Simulation summary

Ti5Au6Al (space group Immm, #71) by r²SCAN => net magnetization 0.29 T, degree of spin polarisation at the Fermi energy 19 %
NiAs-type cobalt monoantimonide (space group P63/mmc, #194) by r²SCAN => volume per atom 16.7 Å³ per atom [lab value: volume = 17.03 Å³/atom (diffraction)]
NiAs-type IrSn, +0.5% isotropic strain within the (11-20) plane by PBEsol => average DOS within approximately ±0.2 eV of the Fermi level 0.386 states/eV per atom, mean Fermi speed 7.878 10⁵ m/s, E_strain 0.642 meV per atom, average in-plane stress (tensile positive) 0.993 GPa
AgGeNbO5 (space group C2/c, #15), hole carriers by r2SCAN + SOC (remark: The holes are so heavy that they may hop rather than move in bands, which the calculation assumes) => max. power factor/τ (T = 300 K) 12 ×10¹⁰ W/(m K² s), max. power factor/τ (T = 600 K) 11 ×10¹⁰ W/(m K² s), max. power factor/τ (T = 900 K) 10 ×10¹⁰ W/(m K² s)
Ra2LaPaO6 (space group Fm-3m, #225) by r²SCAN => E_f -3.48 eV atom⁻¹
CrMnIr2 (space group P4/mmm, #123) by r²SCAN => compression modulus 227 GPa
C24H20Cl2N4 (space group P-1, #2) by r2SCAN+rVV10 => volume per atom 9.7 Å³ per atom
BiScMoO6 (space group P-31c, #163), (10-12) facet, top layer 2 O, then O, from the bulk band edges by r²SCAN => surface electron affinity (EA) 5.25 eV